With DFT-r2SCAN, we obtain for CrB-type ScSi (+3% isotropic strain within the (100) plane) a lattice constant a of 3.922 Å, a lattice constant b of 10.20 Å, a lattice constant c of 3.771 Å, a density of 3.216 g/cm³, a mean distance to the nearest neighbour of 2.638 Å and a shortest distance from Sc to its first shell of neighbours of 2.790 Å. Measurements on ScSi (Cmcm) find a = 3.988, b = 9.882, c = 3.659 Å (powder, experimental cell quoted from ICSD 42946, on the paper's own axes). Measurements on unstrained ScSi (Cmcm) find a density of 3.363 g/cm³ (X-ray).
With EAM (force field), we obtain for Co2Cu5Al (R-3m) (uniaxially strained by -0.75% along [0001]) an energy relative to the unstrained cell of 0.385 meV/atom and a uniaxial stress, positive in tension of -1.376 GPa.
Calculations on wurtzite CdSe (P6_3mc) with LAK yield a hole mass (harmonic mean over directions) of 0.324 m_e. In the lab, it shows a hole mass of 0.6 m_e.
With r²SCAN+rVV10 shifted to the HSE06 gap, we obtain for RbK3In2Br6 (C2/m) a refractive index at long wavelengths of 1.84, an electronic permittivity of 3.39, a refractive index at 589 nm of 1.91, a birefringence at long wavelengths of 0.009, a birefringence at 589 nm of 0.011 and a Abbe number of 17.
Calculations on the K_Sr defect in SrPdF4 (I4/mcm) (1/4 substitution) with DFT-PBEsol yield a substitution energy of 4.32 eV.
With DFT-r2SCAN, we obtain for CdSn2Te2Se (C2) a density of states within about 0.4 eV of the Fermi level of 0.140 states/eV per atom.
With r²SCAN+rVV10, we obtain for SrAgCrTe3 (P2_1/m) a mean electron effective mass of 0.88 electron masses.
With r²SCAN+rVV10, we obtain for a-HfO2-Ta2O5-ZrO2 (18.6 mol% ZrO2 and 9.3 mol% Ta2O5, balance HfO2) (remark: a learned potential made the glass; this method failed its lab check; its conductivities tend to be low) a Allen-Feldman thermal conductivity at 300 K of 0.824 W/(m K) and a thermal diffusivity at 300 K of 0.333 mm²/s.
With r²SCANh, we obtain for corundum-type In2O3 a static dielectric constant of 11.7.
With r²SCAN+rVV10, we obtain for NaSnSiN3 (Cc) (spin-unpolarized) a formation energy of -0.66 eV per atom.
Calculations on RbLi4Cu3F12 (Im-3) with DFT-r2SCAN yield a formation energy of -2.45 eV per atom.
Calculations on BaIn2P2 (P2_1/m) with r²SCAN with spin–orbit coupling (remark: The undoped crystal's own electrons and holes change the coefficient by 10 μV/K or more up to 10¹⁹ per cm³ at 900 K, and the second set's often at heavier doping and lower temperature too. Those values hang on the gap, and on giving electrons and holes the same relaxation time. r2SCAN usually makes a gap too narrow. HSE06 gives these bands a gap of 0.96 eV) yield a undoped conductivity over relaxation time (best conducting, 600 K) of 0.011 ×10¹⁸ per Ω m s, a undoped conductivity over relaxation time (best conducting, 900 K) of 0.19 ×10¹⁸ per Ω m s, a undoped conductivity over relaxation time (second, 600 K) of 0.0051 ×10¹⁸ per Ω m s, a undoped conductivity over relaxation time (second, 900 K) of 0.078 ×10¹⁸ per Ω m s, a undoped conductivity over relaxation time (third, 600 K) of 0.0012 ×10¹⁸ per Ω m s and a undoped conductivity over relaxation time (third, 900 K) of 0.019 ×10¹⁸ per Ω m s.
With r²SCAN with spin–orbit coupling, we obtain for PdV4Se8 (F-43m) an orbital moments (spins along a, Pd) of 0.026 μB and an orbital moments (spins along a, V) of -0.017 μB.
Calculations on Y2ReC2 (Pnma) with DFT-r2SCAN yield a shear modulus of 77.5 GPa, a Young's modulus of 193 GPa, a Poisson ratio of 0.25, a density of 7.75 g/cm³, a hydrostatic bulk modulus of 127 GPa and a universal anisotropy index of 0.26.
Calculations on MgCo4Si2 (P4_2/mnm) with DFT-r2SCAN yield a density of 6.04 g/cm³, an energy above competing phases of 89 meV/atom, a cohesive energy of 4.48 eV/atom and a states at Fermi level of 0.58 per eV per atom.
With DFT-r2SCAN, we obtain for Zr5TaFe4 (P4/mmm) a net magnetic moment of 0.00 μB per atom.
Calculations on Zr2ZnC (P6_3/mmc) with the RPA on formation and cohesion (on r²SCAN's orbitals) yield a cohesive energy by the RPA of 5.60 eV per atom.
With DFT-r2SCAN, we obtain for SrCa2Ga2 (P4/mbm) a formation energy of -0.37 eV per atom.
Calculations on ErPtSb (F-43m) with DFT-HSE06 yield a undoped Seebeck coefficient (600 K) of 136 μV/K and a undoped Seebeck coefficient (900 K) of 148 μV/K.
Calculations on La on Hg's site in HgRh2Se4 (Fd-3m) with r²SCAN with HSE06 band edges (remark: further charges may be stable) yield a transition level above valence band (+1/0) of 0.94 eV and a transition level below conduction band (+1/0) of 0.01 eV.
With DFT-HSE06, we obtain for AcPtP (P6_3/mmc) a calculated band gap with spin-orbit coupling of 0.00 eV.
Calculations on La5NiGa2 (Pbam) with DFT-r2SCAN yield a colour CIELAB (L*) of 81, a colour CIELAB (a*) of -2, a colour CIELAB (b*) of 3 and a colour CIELAB (C*) of 3.
With r²SCAN+rVV10, we obtain for Np2OBr8 (Immm) a formation energy of -1.49 eV per atom.
Calculations on YPdGe (Imm2) with DFT-r2SCAN yield a bulk modulus of 108 GPa.
With DFT-r2SCAN, we obtain for Pb2Hg4O(NO3)6 (Fd-3m) a mean phonon frequency (Pb) of 56 cm-1, a mean phonon frequency (Hg) of 84 cm-1, a mean phonon frequency (N) of 916 cm-1 and a mean phonon frequency (O) of 455 cm-1.
With r²SCAN, quasi-harmonic to first order, we obtain for alpha-NbO2 (I41/a) a mean linear thermal expansion at 300 K by r2SCAN of 2.3 10⁻⁶/K, a mean linear thermal expansion from 300 to 1000 K by r2SCAN of 3.3 10⁻⁶/K, a mean Grüneisen parameter at 300 K by r2SCAN of 0.59 and a thermal pressure coefficient at 300 K by r2SCAN of 1.58 MPa/K. Experiment gives it a Grüneisen parameter of 1.239 (tetragonal, 298 K, Hill average from single-crystal constants, ultrasonic pulse).
With DFT-r2SCAN, we obtain for Ba4AgZn3 (Pmm2) a colour CIELAB (L*) of 81, a colour CIELAB (a*) of 0.00, a colour CIELAB (b*) of 14 and a colour CIELAB (C*) of 14.
With DFT-r2SCAN, we obtain for Nb3Se4 (P6_3/m) a reflectance (450 nm) of 35 %, a reflectance (550 nm) of 46 %, a reflectance (633 nm) of 40 % and a reflectance (650 nm) of 40 %.
Calculations on VMn6Al5 (Immm) with r²SCAN with spin–orbit coupling yield a magnetic anisotropy constant of 0.036 MJ/m³, a magnetic anisotropy energy of 0.0053 meV per magnetic atom, a magnetic anisotropy field of 0.074 T, a magnetic hardness parameter of 0.17, a bound on the energy product of 67 kJ/m³ and a spin magnetisation of 1.21 T.
With DFT-r2SCAN, we obtain for Sc5HfGa6 (Immm) a width of hyperbolic range of 0.00 eV and a mean interband ε2 from 800 to 2500 nm of 31.
Calculations on BaSr3Si2 (Pmc21) with HSE06 with spin–orbit coupling yield a undoped Seebeck coefficient (c, 300 K) of -494 μV/K, a undoped Seebeck coefficient (c, 600 K) of -229 μV/K and a undoped Seebeck coefficient (c, 900 K) of -188 μV/K.
With r²SCAN+D3(BJ)-ATM, we obtain for Mg2BeTe3 (Cc) a mean electron effective mass of 0.37 electron masses.